tetragonal CeCu₂Si₂ (I4/mmm, no. 139) by revPBE+D3 -> bulk modulus B0 134 GPa; vs experiment: bulk modulus 125 GPa
orthorhombic ZrPt₅ (Cmmm, no. 65) by DFT-r2SCAN -> ε2 at 0.5 eV excluding the intraband (Drude) term 101, ε2 at 0.75 eV excluding the intraband (Drude) term 47, ε2 at 1 eV excluding the intraband (Drude) term 32, ε2 at 1.25 eV excluding the intraband (Drude) term 23, ε2 at 1.5 eV excluding the intraband (Drude) term 24, ε2 at 2 eV excluding the intraband (Drude) term 29
tetragonal Zn₂SSe (P-4m2, no. 115), +2.4% (001) biaxial strain by DFT-r2SCAN (remark: without LO-TO splitting) -> top zone-centre optical mode 305 1/cm
2H-CuAlO2 (P63/mmc), temperature: 300 by DFT-r2SCAN -> phonon thermal conductivity along the c axis at 300 K from r2SCAN Boltzmann transport calculations 80.10 W m⁻¹ K⁻¹; vs experiment: CuAlO2 (delafossite, R-3m): thermal conductivity 3.5 W/(m K) (298 K)
C10H9Cl2HgN3 (P-1) by r2SCAN+rVV10 -> volume 11.2 A^3/atom
orthorhombic CuSnSbS₄ (Imma, no. 74) by DFT-r2SCAN -> modulus of elasticity in shear 26.3 GPa, Young's modulus E 70.3 GPa, Poisson coefficient 0.33, mass density 4.70 g cm⁻³, bulk modulus (K) 70.5 GPa, A^U 0.28
monoclinic In₃AsS₃ (Cm, no. 8) by DFT-PBEsol -> ΔEf -0.43 eV atom⁻¹
monoclinic MnAsO₄·H₂O (C2/c, no. 15) by r2SCAN+U -> mean Bader atomic volume of manganese 8.2 Å3, mean Bader atomic volume of hydrogen 1.6 Å3, mean Bader atomic volume of arsenic 7.5 Å3, mean Bader atomic volume of oxygen 15.4 Å3
monoclinic Sr₂FeTaO₆ (P2₁/c, no. 14) by r2SCAN+U -> fractional change in magnetic moment per fractional change in volume 0.04, bulk modulus (K) 173 GPa
cubic MgHfNi₄ (F-43m, no. 216) by OFR2 -> volume 12.8 A^3/atom
VAl8 (I4/mmm) by DFT-r2SCAN -> mean Bader atomic volume of vanadium 14.0 Å3, mean Bader atomic volume of aluminum 15.9 Å3
VNi₅, (110) film, film thickness ~9 Å, {311}-oriented with respect to the parent cubic axes, Cu in place of the outermost Ni by DFT-HSE06 -> work function Φ 4.45 eV
hexagonal Ti₆Ge₂Si (P-62m, no. 189) by DFT-r2SCAN -> bulk modulus B0 142 GPa
cubic ZrRu(110)/orthorhombic YF₃(111) interface by r2SCAN+rVV10 -> minimum interfacial distance 2.14 angstrom, interfacial dipole shift 0.62 eV
Ti3MnRu2 (P4/mmm) by r2SCAN + SOC -> orbital magnetic moment of ruthenium with spins along c 0.005 μB, μ_orb of Ru (spins ∥ a) 0.004 μB
CaAl2Si2-type BaCd₂As₂, evaluated at temperature T = 300 K by r2SCAN+rVV10 -> intragrain lattice thermal conductivity along a for a grain size of 100 nm 2.5 W m⁻¹ K⁻¹, grain-interior phonon thermal conductivity parallel to b at 100 nm grain size 2.5 W m⁻¹ K⁻¹, intragranular κ_lat along the c axis (grain size 100 nm) 1.6 W m⁻¹ K⁻¹
tetragonal CaPdN (P4/mmm, no. 123) by PET-MAD-S 1.6 (machine-learned potential) -> ΔEf -0.65 eV atom⁻¹
FeSe2I (C2/m) by DFT-PBEsol -> volume 22.4 A^3/atom
double perovskite Ca₂CoWO₆ by r2SCAN+U -> volume 11.7 A^3/atom; vs experiment: volume 11.67 Å³/atom (diffraction)
tetragonal BaWO₄(001)/orthorhombic BiCuS₂(001) interface by r2SCAN+rVV10 -> ideal work of separation (W_sep) 0.320 J/m^2, minimum interfacial distance 2.12 angstrom, interfacial dipole shift -0.456 eV
tetragonal Cu₆TaNbS₈ (P-4m2, no. 115) by DFT-r2SCAN -> vibrational free energy at 50 K 38 meV per atom, vibrational free energy at 100 K 35 meV per atom, vibrational free energy at 200 K 18 meV per atom, vibrational free energy at 298 K -9 meV per atom, vibrational free energy at 600 K -134 meV per atom, vibrational free energy at 1000 K -357 meV per atom
monoclinic CoNi₄Cu₃ (P2/m, no. 10), -1% (001) biaxial strain by DFT-HSE06 (remark: doubtful) -> volume 11.6 A^3/atom
orthorhombic ThAs₂ (Pnma, no. 62), holes by HSE06 + SOC -> thermopower at 300 K for a doping level of 1e+18 cm⁻³ 23 μV K⁻¹, thermopower at 300 K for a doping level of 1e+19 cm⁻³ 24 μV K⁻¹, thermopower at 300 K for a doping level of 1e+20 cm⁻³ 33 μV K⁻¹, thermopower at 300 K for a doping level of 1e+21 cm⁻³ 24 μV K⁻¹
rhombohedral RaCo₂(AsO₄)₂ (R-3, no. 148) by r2SCAN+U -> electron effective mass in the ab plane 0.38 m₀, c-axis electron effective mass 0.47 m₀
rhombohedral Sr₈As₃PBr₄ (R-3m, no. 166) by r2SCAN+rVV10 -> ΔEf -1.84 eV atom⁻¹
tetragonal NiPt₄Al₅ (P4/mmm, no. 123) by PET-OMat-S (machine-learned potential) -> lowest zone-center optical phonon frequency (negative if imaginary) 41.47 1/cm
BaPuBr4 (C2/c) by r2SCAN+rVV10 -> Js 0.36 T
tetragonal ZrTiCo₂ (P4/mmm, no. 123) by DFT-r2SCAN -> ε2 at 3 eV excluding the intraband (Drude) term 23, ε2 at 5 eV excluding the intraband (Drude) term 9.3
monoclinic Cd₃ZnSe₃Te (Cm, no. 8), -0.75% strain applied along the [100] axis by DFT-HSE06 -> lowest zone-center optical phonon frequency (negative if imaginary) 32.78 1/cm
MgS₀.₆₂₅Se₀.₁₂₅Te₀.₂₅/InP heterojunction on a (110) InP substrate by HSE06 + SOC -> valence band offset ΔEv (positive if lower in InP) -0.823 eV, theoretical Eg(MgS₀.₆₂₅Se₀.₁₂₅Te₀.₂₅) 3.03 eV, theoretical Eg(InP) 1.38 eV
monoclinic Gd₄Al₄O₁₁ (Pm, no. 6), (001) slab, top layer 2 O, then Gd, Al₂O and O, from the bulk band edges by DFT-HSE06 -> surface ionisation energy 3.79 eV
rhombohedral YGe₂Si₆O (R-3m, no. 166) by DFT-r2SCAN -> mass density 3.54 g cm⁻³, energy relative to competing phases 6 meV per atom, atomisation energy per atom 4.98 eV atom⁻¹